DFT results

Q: What does r2SCAN+rVV10 give for PbSn3Cl8 in Pm-3m, #221?
A: The volume is 27.3 Å³/atom.

Task: estimate the DFT-PBEsol result for Cu2GeS3 in Cmc21.
Answer: volume 17.9 Å³/atom

Experimentally, C6H14Cl2N2O2Zn (P-1) has a volume of 11.14 Å³/atom (150 K, diffraction).
Q: What does r2SCAN+rVV10 give for C6H14Cl2N2O2Zn in P-1, #2?
A: The volume is 10.2 Å³/atom.

Task: estimate the DFT-r2SCAN result for Sr3ZrSe5 in C2/c, #15.
Answer: volume 30.7 Å³/atom

Task: estimate the DFT-r2SCAN result for MgNiBeSn in F-43m, #216.
Answer: volume 14.6 Å³/atom

Q: What does DFT-r2SCAN give for Ba2Ag5In5 in Pmmm?
A: The volume is 25.5 Å³/atom.

Q: What does DFT-HSE06 give for TlGeSbBr6 in P312, #149?
A: The volume is 37.3 Å³/atom.

Task: estimate the PET-OMAD-S (machine-learned potential) result for Sc4BSb2 in I4/mmm.
Answer: volume 21.3 Å³/atom

Task: estimate the r2SCAN+U result for Cs3CuO3 in P21/c, #14.
Answer: volume 22.9 Å³/atom

Q: What does DFT-r2SCAN give for RaS2 in C2/c (-1.6% biaxial strain in the (001) plane)?
A: The volume is 31.6 Å³/atom.

Q: What does r2SCAN+U give for CePuCl6 in P-6?
A: The volume is 26.0 Å³/atom.

Measurements on TlGe3TaO9 (P-6c2) find a volume of 15.50 Å³/atom (diffraction).
Q: What does DFT-r2SCAN give for TlGe3TaO9 in P-6c2?
A: The volume is 15.7 Å³/atom.

In experiments on Rb3CuO2 (P21/c), the volume is 23.79 Å³/atom (diffraction).
Q: What does DFT-r2SCAN give for Rb3CuO2 in P21/c, #14?
A: The volume is 23.6 Å³/atom.

As measured, Hf2Au (I4/mmm) has a volume of 20.19 Å³/atom (diffraction).
Task: estimate the PET-OMat (a learned potential that was trained on PBE), at its own relaxed structure and not DFT's result for Hf2Au in I4/mmm, #139.
Answer: volume 20.6 Å³/atom

Task: estimate the PET-OMAD-S+D3(BJ) (machine-learned potential) result for CsMgAgS2 in Cmme, #67.
Answer: volume 24.5 Å³/atom

Task: estimate the DFT-r2SCAN result for Ba3Si23 in Pm-3n, #223.
Answer: volume 20.8 Å³/atom

Task: estimate the DFT-r2SCAN result for TiSiSb in P4/nmm, #129.
Answer: volume 17.9 Å³/atom

Q: What does PET-MAD-S 1.6 (machine-learned potential) give for CaLi4P2 in Cmmm, #65?
A: The volume is 18.3 Å³/atom.

Task: estimate the MACE-MPA-0 (machine-learned potential) result for La2PbSnO6 in R3.
Answer: volume 16.7 Å³/atom

Q: What does r2SCAN+rVV10 give for Ba2MnHfSe5 in Cmc21?
A: The volume is 28.0 Å³/atom.

Q: What does DFT-r2SCAN give for ThCr2Si2-type BaRh2As2 in I4/mmm, #139?
A: The volume is 21.4 Å³/atom.

Q: What does mBEEF give for CsKLaBiTe4 in P2/m, #10?
A: The volume is 41.5 Å³/atom.

Q: What does DFT-r2SCAN give for Sr6ScAl(BO3)6 in R-3, #148?
A: The volume is 11.8 Å³/atom.

Q: What does DFT-r2SCAN give for Na3GaO3 in C2/m, #12?
A: The volume is 13.4 Å³/atom.